When Mg2SiO4 (Fd-3m) is calculated with DFT-r2SCAN, the theoretical VBM–CBM gap is 5.99 eV. As measured, Mg2SiO4 (Pnma) has an optical gap of 8.4 eV (optical absorption and reflectivity).

When RbHgO$_3$C$_3$N$_3$ (Pnma) is calculated with DFT-r2SCAN, the n(Rb 4p) per atom summed over filled states is 6.0, the Rb 4p-band center vs. VBM (occupied states) is -8.92 eV, the n(Hg 5d) per atom summed over filled states is 9.8, the Hg 5d-band center vs. VBM (occupied states) is -5.10 eV, the n(C 2p) per atom summed over filled states is 1.8 and the C 2p-band center vs. VBM (occupied states) is -5.05 eV.

When ordered Mg$_{0.8}$Zn$_{0.2}$Se (Cmc2$_1$) is calculated with DFT-HSE06, the theoretical VBM–CBM gap is 3.40 eV.

When MnCoCuO$_4$ (P4$_1$22) is calculated with r2SCAN+U, the formation energy relative to the convex hull is 40 meV atom⁻¹ and the volumetric mass density is 5.89 g/cm^3.

We ran r2SCAN+rVV10 on ZnO(10$\bar{1}$0) on top of InGaN$_2$(010) [wurtzite (10-10)] and found that its work of separation (WoS) is 2.88 J m⁻², its smallest cross-interface atomic separation is 1.98 Å and its interface dipole (ID) is 0.155 eV.

We ran r2SCAN+rVV10 on monolayer Ca(OH)$_2$ stacked on monolayer SnSe$_2$ and found that its interface binding energy is 11.7 meV Å⁻², its interlayer distance is 2.40 Å and its interfacial dipole shift is -0.201 eV.

When weberite-type TaY$_3$O$_7$ (C222$_1$) is calculated with DFT-r2SCAN, the position of the strongest infrared absorption band is 304 cm-1, the band strength A of the most intense IR absorption is 1904 km/mol, the total infrared absorption intensity is 12095 km/mol and the highest polar longitudinal optical phonon frequency is 894 cm-1.

When VNb$_2$Ta$_3$ (C2/m) is calculated with DFT-r2SCAN, the Ta 5d PDOS at E$_F$ (states/eV/Ta atom) is 0.94, the Nb 4d PDOS at E$_F$ (states/eV/Nb atom) is 0.96 and the V 3d PDOS at E$_F$ (states/eV/V atom) is 1.05.

When YPdSn (Pnma) is calculated with DFT-r2SCAN, the electric field gradient V$_{zz}$ at Sn is 11.6 ×10²¹ V/m² and the EFG asymmetry parameter η at the Sn site is 0.03.

When Ni$_9$Mg$_2$O$_{13}$ (C2/m) is calculated with r2SCAN+U, the stiffness matrix element C$_{46}$ is -4.6 GPa.

We ran DFT-HSE06 on the neutral Vac$_{\mathrm{K}}$ defect (4-fold site) in Fe$_2$K$_6$O$_5$ (Cm) (26-atom cell, μ$_i$ = μ$_i$(pure element)) (remark: doubtful: a label or description may not fit the structure that was computed) and found that its ΔE$_f$ is 1.13 eV.

When a self-trapped hole polaron in GeAs$_2$O$_4$ (P2$_1$/c) is calculated with DFT-r2SCAN, the polaron stabilization energy is 0.59 eV, the energy level above the valence band maximum is 1.74 eV, the lattice distortion energy is 1.15 eV and the activation energy for hopping is 0.22 eV.

When MgAg(100) on top of AlGaN$_2$(010) [wurtzite (10-10)] is calculated with r2SCAN+rVV10, the smallest cross-interface atomic separation is 2.29 Å and the interface dipole (ID) is -0.72 eV.

We ran HSE06 + spin-orbit coupling on valence-band holes in zinc nitrate (Zn(NO$_3$)$_2$) (R$\bar{3}$) (remark: The holes are so heavy that they may hop rather than move in bands, which the calculation assumes) and found that its Seebeck coefficient α for a doping density of 1e+18/cm³ at 600 K is 820 μV/K, its Seebeck coefficient α for a doping density of 1e+19/cm³ at 600 K is 622 μV/K, its Seebeck coefficient α for a doping density of 1e+20/cm³ at 600 K is 423 μV/K and its Seebeck coefficient α for a doping density of 1e+21/cm³ at 600 K is 224 μV/K.

We ran PET-MAD-S 1.6 (machine-learned potential) on PdV$_2$AsS$_4$ (P312) and found that its enthalpy of formation is -0.78 eV/atom.

When GdSbO$_4$ (I4$_1$/a) is calculated with DFT-HSE06 (remark: doubtful: it includes the strain energy of another functional's geometry), the enthalpy of formation is -2.35 eV/atom.

When I-42m Cu2CdSnS4(001) on P21/c Ca3WO6(001) is calculated with r2SCAN+rVV10 with HSE06 band edges, the valence band offset E$_v$(Cu$_2$CdSnS$_4$) − E$_v$(Ca$_3$WO$_6$) is 1.99 eV and the conduction band offset E$_c$(Cu$_2$CdSnS$_4$) − E$_c$(Ca$_3$WO$_6$) is -1.56 eV.

When MnPoI$_6$ (P$\bar{3}$1m) is calculated with r2SCAN+U+rVV10, the distance between the nearest manganese and iodine atoms is 2.94 Å and the distance between the nearest polonium and iodine atoms is 3.01 Å.

We ran DFT-r2SCAN on Ba2CaZn6 (P6/mmm) and found that its real dielectric function ε$_1$(633 nm) is -11 and its imaginary permittivity ε″ at 633 nm is 8.2.

When GaSb/In0.0625Al0.9375As0.0625P0.1875Sb0.75 on GaSb(001) is calculated with HSE06 + spin-orbit coupling, the valence band offset E$_v$(GaSb) − E$_v$(In$_{0.0625}$Al$_{0.9375}$As$_{0.0625}$P$_{0.1875}$Sb$_{0.75}$) is 0.517 eV, the theoretical energy gap of GaSb is 0.589 eV and the theoretical energy gap of In$_{0.0625}$Al$_{0.9375}$As$_{0.0625}$P$_{0.1875}$Sb$_{0.75}$ is 1.282 eV.

When AlCa$_3$P$_3$ (Pnma) is calculated with DFT-r2SCAN, the average QTAIM charge of Ca is 1.43 e, the average QTAIM charge of Al is 2.07 e and the average QTAIM charge of P is -2.13 e.

We ran DFT-r2SCAN on GaPd$_3$Sc$_4$ (R$\bar{3}$m) and found that its reflectance dip wavelength is 440 nm and its R$_{min}$ at the reflectivity dip is 27 %.

When ScH$_2$ on a ZnO(0001) substrate is calculated with r2SCAN with HSE06 band edges (remark: this method failed its lab check), the Schottky barrier Φ$_n$ is -0.62 eV and the Schottky barrier Φ$_p$ is 3.12 eV.

When Cd$_8$Ag$_{16}$Ge$_7$SeS$_{32}$ (P1) (non-spin-polarized) is calculated with r2SCANh, the theoretical VBM–CBM gap is 1.64 eV.

We ran MACE-MPA-0 (machine-learned potential) on V substituting for Si (site 5 of 5) in 15R-SiC (R3m) (1 in 35) (remark: doubtful: the cell isn't fully relaxed) and found that its ΔE$_{sub}$ is 2.22 eV.

We ran r2SCAN+rVV10 on Bi$_6$ThCe$_2$Ba$_3$ (C2/m) and found that its cell volume per atom is 39.0 Å^3/atom.

We ran DFT-r2SCAN on GaRbBr$_3$ (C2/m) and found that its lowest optical phonon frequency at Γ (imaginary shown as negative) is 22.21 cm-1, its ε$_∞$ (isotropic average) is 2.866 and its directionally averaged long-wavelength refractive index is 1.693.

We ran r2SCAN + spin-orbit coupling on MgAl2Se4 (R-3m) and found that its S$_{undoped}$(900 K) with DOS scattering is -919 μV/K.

We ran DFT-HSE06 on the (10$\bar{2}$) Ta$_3$LuO$_9$ surface (P2$_1$/m) (top layer 2 O, then 2 O and O, from the bulk band edges) and found that its CBM depth below vacuum is 3.74 eV.

When NbLiTe$_3$O$_{12}$ (P2) is calculated with DFT-r2SCAN, the formation energy relative to the convex hull is 33 meV atom⁻¹, the crystal binding energy relative to isolated atoms is 4.34 eV/atom, the volumetric mass density is 5.21 g/cm^3 and the formation energy per atom including spin-orbit coupling is -1.451 eV/atom.

When SnCs$_2$Br$_4$Cl$_2$ (C2/m) is calculated with r2SCAN+rVV10, the distance between the nearest tin and chlorine atoms is 2.47 Å, the distance between the nearest tin and bromine atoms is 2.61 Å and the distance between the nearest cesium and bromine atoms is 3.69 Å.

We ran DFT-r2SCAN on PdAg$_2$F$_5$ (C2/c) and found that its electric field gradient V$_{zz}$ at Ag is 5.52 ×10²¹ V/m² and its EFG asymmetry parameter η at the Ag site is 0.21.